Calculated properties

Crystal & Space group & System & measured & Method & Remark & Result \\
\hline
cubic CuSe (cupric selenide) & F$\bar{4}$3m, #216 & - & CuSe (P63/mmc): density 6 g/cm³, cohesive energy 603 kJ/mol (heats of formation) & DFT (r2SCAN) & - & D$_{calc}$ 5.88 g cm⁻³; cohesive energy 3.40 eV per atom; N(E$_F$) 0.81 per eV per atom \\
hexagonal Ir$_3$YbB$_2$ & P6/mmm, #191 & - & - & DFT (r2SCAN) & - & modulus of elasticity in shear 142.3 GPa; Young's modulus 360 GPa \\
monoclinic ReNbSe$_4$ & Cm, #8 & - & - & r2SCAN+rVV10 & - & D$_{calc}$ 7.67 g cm⁻³; decomposition energy (negative if stable) 72 meV/atom; cohesive energy 4.93 eV per atom; N(E$_F$) 0.26 per eV per atom \\
tetragonal Ac$_2$RaS$_4$ & I$\bar{4}$2d, #122 & - & - & DFT (r2SCAN) & - & calculated lowest direct bandgap 2.93 eV \\
defect chalcopyrite CdGa2Te4 & I-4 & - & volume 31.32 Å³/atom (diffraction) & r2SCANh & - & V/N 32.7 Å³ per atom \\
cubic Ag$_3$GaMg$_8$Li$_4$ & Pm$\bar{3}$m, #221 & - & - & DFT (PBE) & - & D$_{calc}$ 3.431 g cm⁻³; mean nearest-neighbour (NN) spacing 2.883 angstrom; a-axis lattice constant 6.679 angstrom; mean Ag–neighbor distance (8 nearest neighbors) 2.886 angstrom; mean Ga–neighbor distance (8 nearest neighbors) 2.910 angstrom \\
orthorhombic NiYSi$_3$ & Cmcm, #63 & - & - & DFT (r2SCAN) & - & D$_{calc}$ 4.74 g cm⁻³; decomposition energy (negative if stable) 8 meV/atom; cohesive energy 5.26 eV per atom; N(E$_F$) 0.23 per eV per atom \\
tetragonal AlRhTaTi & P4mm, #99 & - & - & DFT (PBEsol) & doubtful & bulk resistivity × MFP, c direction 23.86 10⁻¹⁶ Ω m² \\
tetragonal Al$_5$RuTa$_2$ & P4/mmm, #123 & - & - & MACE-MPA-0 (machine-learned potential) & - & lowest zone-center optical phonon frequency (negative if imaginary) -28.56 1/cm \\
monoclinic Zn$_7$Ag$_2$Ca$_9$ & P2/m, #10 & - & - & DFT (r2SCAN) & - & V/N 28.4 Å³ per atom \\
cubic LiZnSb (lithium zinc antimonide) & F$\bar{4}$3m, #216 & - & - & hybrid DFT (HSE06) & - & calculated lowest direct bandgap 1.57 eV \\
TiZrPtS$_6$ & - & freestanding sheet, biaxial in-plane strain ε = +0.75% & - & PBE+SOC & - & calculated smallest direct gap 1.145 eV \\
orthorhombic ZrCuNaS$_3$ & Cmcm, #63 & - & - & DFT (PBE) & - & D$_{calc}$ 3.80 g cm⁻³; cohesive energy 4.55 eV per atom \\
tetragonal NiLiN & P4/mmm, #123 & - & - & r2SCAN+rVV10 & - & largest atom-resolved magnetic moment 0.64 μ_B; μ_0M_s 0.00 T; absolute value of the spin polarization at E$_F$ 0.0 %; FM stabilisation energy against the most favourable competing order -13 meV per magnetic atom \\
Na4FeO2F3 & R-3m & - & - & r2SCAN+U & - & D$_{calc}$ 3.49 g cm⁻³; decomposition energy (negative if stable) 16 meV/atom \\
triclinic In$_4$As$_2$Se$_3$ & P1, #1 & - & - & DFT (r2SCAN) & - & D$_{calc}$ 5.34 g cm⁻³; decomposition energy (negative if stable) 3 meV/atom; cohesive energy 3.10 eV per atom \\